Simulation summary

With optB86b-vdW, we obtain for FeGa3 (P42/mnm) a longitudinal speed of sound of 5.36 km/s, a transverse speed of sound of 3.14 km/s and a Debye temperature of 411 K. When it is measured, the Debye temperature is 382 K (single crystal, calorimetric, T^3 term of heat capacity below 3 K).
With revTPSS, we obtain for RbOs2O6 (Fd-3m) a longitudinal speed of sound of 5.89 km/s, a transverse speed of sound of 3.44 km/s and a Debye temperature of 463 K. Experimentally, it has a Debye temperature of 186 K (β-pyrochlore).
With revTPSS, we obtain for rock-salt NaBr (No. 225) a longitudinal speed of sound of 3.35 km/s, a transverse speed of sound of 1.95 km/s and a Debye temperature of 214 K. In the lab, it shows a longitudinal speed of sound of 3.33 km/s (298 K), a transverse speed of sound of 1.912 km/s (NaCl structure, polycrystal, derived from elastic constants and density, VRH average) and a Debye temperature of 224 K (calorimetric, from low-temperature T^3 dependence).
With r²SCAN+rVV10, we obtain for amorphous Si55Y40B5 oxynitride with 43% N (remark: a learned potential made the glass) a longitudinal speed of sound of 6.38 km/s and a transverse speed of sound of 3.38 km/s.
With DFT (LDA), we obtain for Pt (No. 225) a longitudinal speed of sound of 4.25 km/s, a transverse speed of sound of 1.74 km/s and a Debye temperature of 239 K. In experiments on it, the longitudinal speed of sound is 3.96 km/s (polycrystal, 293 K), the transverse speed of sound is 1730 m/s (293 K) and the Debye temperature is 225 K (average value).
Calculations on amorphous Si22.1Al10.6Y5.7B2.5O32.5N26.6 with r²SCAN+rVV10 (remark: a learned potential made the glass) yield a longitudinal speed of sound of 7.58 km/s and a transverse speed of sound of 4.19 km/s.
With r²SCAN+rVV10, we obtain for amorphous Si25B12.3O51.4N11.3 (remark: a learned potential made the glass) a longitudinal speed of sound of 6.06 km/s and a transverse speed of sound of 3.49 km/s.